Simulation summary

* C14H12N6O6Zn (P21/c): HSE06 computed energy band gap 3.23 eV
* Mg2Ge2As3P (C2): r2SCAN bulk modulus B 62 GPa
* Ag2ZnCl4 (I-42m): r2SCAN Debye characteristic temperature from elastic data 78.31 K
* (010) MnPd4H surface (Cmmm): r2SCAN E_vac − E_F 4.93 eV
* Y2Pt4Ga3Al (P-4m2): r2SCAN principal EFG component V_zz at the Y site 4.47 ×10²¹ V/m², EFG asymmetry parameter η at the Y site 0.17, principal EFG component V_zz at the Al site -1.16 ×10²¹ V/m², EFG asymmetry parameter η at the Al site 0.00, Al quadrupolar coupling constant C_Q (absolute value) 4.12 MHz, highest Al NQR frequency 1.24 MHz
* Mn3B (Cmcm): r2SCAN G-modulus 117 GPa, modulus of elasticity 261 GPa
* Ba2SiSe4 (P21/m), fluorine dopant on a selenium site, 4f site at (0.01, 0.51, 0.28), at the chemical potential limit giving the lowest defect formation energy: r2SCAN+rVV10 with HSE06 band edges formation energy (E_F = E_g/2) 0.88 eV
* 2H-molybdenum(IV) selenide (P63/mmc): r2SCAN+rVV10 average linear thermal expansivity at room temperature 7.1 ×10⁻⁶ K⁻¹, mean coefficient of linear thermal expansion from 300 to 1000 K 7.5 ×10⁻⁶ K⁻¹, direction-averaged linear thermal expansivity at room temperature from a full quasi-harmonic calculation 7.5 ×10⁻⁶ K⁻¹, thermodynamic Gruneisen parameter (300 K) 0.39, thermal pressure coefficient at room temperature 0.70 MPa/K, zero-point lattice expansion ΔV/V 0.26 % of volume [measured: linear thermal expansion coefficient = 7.2 10⁻⁶/K (in the basal plane, 293 to 1073 K, X-ray diffraction)]
* FeCoNiIr (Pmmm): r2SCAN interband contribution to ε_2 at 0.5 eV 63, interband contribution to ε_2 at 0.75 eV 38, interband contribution to ε_2 at 1 eV 31, interband contribution to ε_2 at 1.25 eV 32, interband contribution to ε_2 at 1.5 eV 33, interband contribution to ε_2 at 2 eV 32
* Pm-3m FeNi3(110) on P21/m TaSe3(001): r2SCAN+rVV10 interfacial work of separation 2.25 J m-2, shortest nearest-neighbour distance across the interface 2.30 Å, junction contact potential -1.16 eV
* In2Ga3P4Sb (Cm), uniaxial strain ∥ [010]: +2.4%: GAM computed energy band gap 1.02 eV
* C2221 BaNb2O6(010) on Fd-3m La2Hf2O7(110): r2SCAN+rVV10 interfacial work of separation 1.39 J m-2, shortest nearest-neighbour distance across the interface 1.98 Å, interface dipole Δ 0.995 eV
* LaNi4ZnGa2 (R-3m): r2SCAN hyperbolic bandwidth 0.00 eV, mean interband ε″ (800–2500 nm) 43
* LaSeF (lanthanum fluoroselenide) (P63/mmc), fluorine self-interstitial, under the most favorable growth conditions for the defect: r2SCAN with HSE06 band edges formation energy (E_F = E_g/2) 2.40 eV
* Ba3Si6O12N2 (P-3): r2SCAN shifted to the HSE06 gap E_onset (direct absorption, α = 1/μm) 7.14 eV, computed absorption onset energy minus bandgap 0.79 eV, E_onset (direct absorption, α = 10/μm) 8.04 eV, direct absorption coefficient at 589 nm 0.00 per μm, ideal solar cell efficiency η (thickness L = 0.5 μm, direct absorption) 0.0 %
* Nb2Co2Pd (P4/mbm): r2SCAN CIELAB lightness L* 79, color coordinate a* 1, CIELAB b* (+ yellow, − blue) -2, CIE 1976 a,b chroma 3
* Hf2ZrPtAu2Al3 (Amm2), (010) surface, ending in half a plane of Al over Au and, on the other side, ending in half a plane of Al over ZrPtAl: r2SCAN average surface energy 2.08 J m-2, mean direction-averaged surface stress (tensile positive) 1.8 N/m
* cubic scandium dodecaboride: r2SCAN number of 3d electrons per scandium atom in filled states 1.6, Sc 3d-band center vs. E_F (occupied states) -3.49 eV, number of 2p electrons per boron atom in filled states 2.4, B 2p-band center vs. E_F (occupied states) -5.30 eV
* Al5NAs4 (R3m): PBEsol ΔH_f -0.38 eV atom⁻¹
* YSbF8 (P21/m), for T = 300 K: r2SCAN lattice thermal conductivity along the a axis within a single 100 nm grain 0.93 W/mK, lattice contribution to the thermal conductivity along b within one grain of size 100 nm 1.7 W/mK, κ_L along c in a single 100 nm grain 1.1 W/mK
* AlAs (aluminium arsenide), interstitial carbon (C(i)) diffusion, zinc-blende, charge state 0, unpaired electrons: 2: HSE06 (remark: The search reached its limit of time before it had tried every likely hop, so a lower path is likelier than usual; If the spin changes on the way, to 0 unpaired electrons, the barrier in r2SCAN could be as low as 0.93 eV; If the spin changes on the way, to 0 unpaired electrons, the barrier in HSE06 could be as low as 0.80 eV) migration energy for three-dimensional diffusion 1.57 eV
* (001) CaMg4Pd2 surface (P42/mnm), d_slab = 11.0 Å: PBEsol surface energy per unit area 0.98 J m-2
* BaCa2SbAs (P4mm): r2SCAN+rVV10 bulk modulus B 28 GPa
* CsCu2I2Cl (P21/m): r2SCAN+rVV10 Bader volume averaged over Cs sites 38.3 Å3, Bader volume averaged over Cu sites 14.1 Å3, Bader volume averaged over I sites 42.3 Å3, Bader volume averaged over Cl sites 31.5 Å3